With MEAM (force field), we obtain for Co2 Pt1 (space group #63) (uniaxial strain ε = -3.6% along [100]) a V/N of 12.7 Å^3/atom.

With DFT-r2SCAN, we obtain for Ir1 O6 Pb2 (space group #136) a V/N of 13.1 Å^3/atom.

Calculations on Bi2 Hf6 Sn1 (space group #189) (uniaxial strain ε = +3% along [0001]) with DFT-r2SCAN yield a V/N of 23.1 Å^3/atom.

With r2SCAN+rVV10, we obtain for Ca1 Cl8 Li2 Ru1 (space group #2) a V/N of 23.2 Å^3/atom.

With r2SCAN+rVV10, we obtain for C13H6F5N (space group P-1) a V/N of 10.1 Å^3/atom.

With MACE-MPA-0 (machine-learned potential), we obtain for Cr1 Mg5 Ni2 O8 (space group #123) a V/N of 9.7 Å^3/atom.

Calculations on Al2 Ga1 In3 Sb6 (space group #157) (biaxially strained by +0.75% in the (0001) plane) with DFT-r2SCAN yield a V/N of 32.5 Å^3/atom.

Calculations on Cu2ZnSiS4 (space group Pmn21) (+4.5% uniaxial strain along [010]) with MACE-MPA-0 (machine-learned potential) yield a V/N of 18.8 Å^3/atom. As measured, unstrained Cu2ZnSiS4 (Pmn21) has a volume of 18.26 Å³/atom (296 K, diffraction).

With r2SCAN+rVV10, we obtain for Hf1 Se6 Zr2 (space group #162) a V/N of 25.5 Å^3/atom.

Calculations on Nb3CrC4 (space group Pm-3m) (-1% biaxial strain in the (001) plane) with DFT-HSE06 yield a V/N of 10.5 Å^3/atom.

Calculations on Mn1 Mo1 O6 Tl1 (space group #149) with r2SCAN+U yield a V/N of 12.4 Å^3/atom.

Calculations on CeErS3 (space group P21/m) with DFT-r2SCAN yield a V/N of 23.1 Å^3/atom. In experiments on CeErS3 (Pnma), the volume is 23.05 Å³/atom (193 K, diffraction).

Calculations on Cu12 Ga3 Ge1 (space group #42) with DFT-r2SCAN yield a V/N of 12.2 Å^3/atom.

With DFT-r2SCAN, we obtain for Ir2 La5 Ru1 (space group #8) a V/N of 31.5 Å^3/atom.

Calculations on Cr1 O4 W1 (space group #2) with DFT-r2SCAN yield a V/N of 10.5 Å^3/atom.

With DFT-r2SCAN, we obtain for Al1 Ga1 P2 (space group #115) (superlattice period 2 + 2) a V/N of 20.4 Å^3/atom.

With DFT-r2SCAN, we obtain for B2 ScIr (space group Pm-3m) a V/N of 16.6 Å^3/atom. When ScIr (Pm-3m) is measured, the volume is 16.48 Å³/atom (diffraction).

Calculations on Fr1 S2 Sb1 (space group #15) with r2SCAN+rVV10 yield a V/N of 37.1 Å^3/atom.

Calculations on As6 Ga1 In6 P1 (space group #160) with PET-OMAD-S (machine-learned potential) yield a V/N of 27.1 Å^3/atom.

Calculations on Ga1 Na1 Se2 (space group #122) with DFT-r2SCAN yield a V/N of 26.4 Å^3/atom.

With DFT-r2SCAN, we obtain for Fe1 P1 (space group #109) (remark: doubtful) a V/N of 11.9 Å^3/atom. Experimentally, Fe1 P1 (Pna21) has a volume of 11.65 Å³/atom (diffraction).

Calculations on Ti2WIn (space group P4/mmm) with r2SCAN+rVV10 yield a V/N of 17.2 Å^3/atom.

Calculations on O5 S1 W2 (space group #99) with DFT-PBEsol (remark: doubtful: it relaxed to a cell whose proportions differ from the given one's by over 8%) yield a V/N of 17.6 Å^3/atom.

Calculations on In1 N5 W2 (space group #10) with DFT-r2SCAN yield a V/N of 15.7 Å^3/atom.